{"formula": "hexagonal intermetallic ZrAuMg4", "sg": "P6/mmm, hexagonal", "xc": "r²SCAN", "calculated energy gap [eV]": 0.0}
{"formula": "In2Ga3Al3N8", "sg": "P3m1", "xc": "HSE06", "calculated energy gap [eV]": 2.2}
{"formula": "trigonal rubidium calcium bismuth chloride RbCaBiCl6", "sg": "P-31c, trigonal", "xc": "HSE06", "calculated energy gap [eV]": 5.2}
{"formula": "Na2LiPuI6", "sg": "R3", "xc": "r2SCAN+rVV10", "calculated energy gap [eV]": 1.0}
{"formula": "orthorhombic BrI", "sg": "Cmcm, orthorhombic", "case": "relaxed from Cmcm", "xc": "M11-L", "calculated energy gap [eV]": 1.4}
{"formula": "trigonal Hf2ZrSe4Te2", "sg": "P3m1, trigonal", "case": "2 GPa", "xc": "HSE06", "calculated energy gap [eV]": 0.0}
{"formula": "monoclinic rubidium iron ruthenium oxide RbFeRu2O8", "sg": "C2/m, monoclinic", "xc": "HSE06", "calculated energy gap [eV]": 1.8}
{"formula": "In6N5As", "sg": "P31m", "xc": "HISS", "calculated energy gap [eV]": 0.9}
{"formula": "triclinic magnesium titanium tin oxide Mg4TiSnO8", "sg": "P-1, triclinic", "case": "-1.5% biaxial strain parallel to (001), zero out-of-plane strain", "xc": "r²SCAN", "calculated energy gap [eV]": 3.2}
{"formula": "HoN", "sg": "Fm-3m", "xc": "vdW-DF2", "remark": "4f levels left out", "calculated energy gap [eV]": 0.3, "experiment": "HoN (Fm-3m): smallest direct gap = 1.48 eV (film, optical spectroscopy)"}
{"formula": "Ti3NbSn2", "sg": "P-3m1", "xc": "r²SCAN", "calculated energy gap [eV]": 0.0}
{"formula": "Ti4C", "sg": "I41/amd", "case": "on the lattice of V4C", "xc": "HSE06", "calculated energy gap [eV]": 0.0}